Simulation summary

1. La3AgZn (space group Cmcm): DFT (r2SCAN) bulk modulus 37 GPa
2. CaFeOSe (space group Cmc21): GW (G₀W₀@r²SCAN) theoretical least direct gap 2.05 eV, theoretical band gap with spin-orbit coupling 1.91 eV, quasiparticle weight at valence top 0.63, quasiparticle weight at conduction bottom 0.73 [experiment: band gap = 2.11 eV (polar orthorhombic layered polymorph (Cmc21), powder, diffuse reflectance UV-visible spectroscopy)]
3. NbTiPd₂Cu₂Al₂ (space group #115): PET-MAD-S 1.6 (machine-learned potential) formation energy -0.46 eV/atom
4. Ba₂ZnIn (space group #123): DFT (r2SCAN) states at the Fermi level per eV per atom of its element (Ba 5d) 0.61, states at the Fermi level per eV per atom of its element (Zn 3d) 0.004, states at the Fermi level per eV per atom of its element (In 5s) 0.039, states at the Fermi level per eV per atom of its element (In 5p) 1.08
5. MgAl₂S₄ (space group #166), antisite S on the Al sublattice, under the most favorable growth conditions for the defect: r²SCAN+rVV10 with HSE06 band edges formation energy with Fermi level in mid gap 1.11 eV
6. CaAl₂Se₄ (space group #66): r²SCAN and r²SCAN+rVV10 highest polar longitudinal frequency 418 cm-1
7. AgScSnS₄ (space group #74), electrons in the conduction band: r²SCAN+SOC (remark: The undoped crystal's own electrons and holes change the coefficient by 10 μV/K or more up to 10¹⁸ per cm³ at 600 K and up to 10¹⁹ at 900 K, and the second set's often at heavier doping and lower temperature too. Those values hang on the gap, and on giving electrons and holes the same relaxation time. r2SCAN usually makes a gap too narrow. HSE06 gives these bands a gap of 0.92 eV) Seebeck coefficient at 900 K (doping 1e+18 per cm³) -118 μV/K, Seebeck coefficient at 900 K (doping 1e+19 per cm³) -185 μV/K, Seebeck coefficient at 900 K (doping 1e+20 per cm³) -139 μV/K
8. Ba3SrCa2S6 (space group C2/m): r²SCAN and r²SCAN+rVV10 electronic permittivity 4.53, ionic permittivity 7.44, refractive index 2.13, birefringence 0.013, reflectance below the gap 0.130, electronic polarisability 43.8 Å³ per formula unit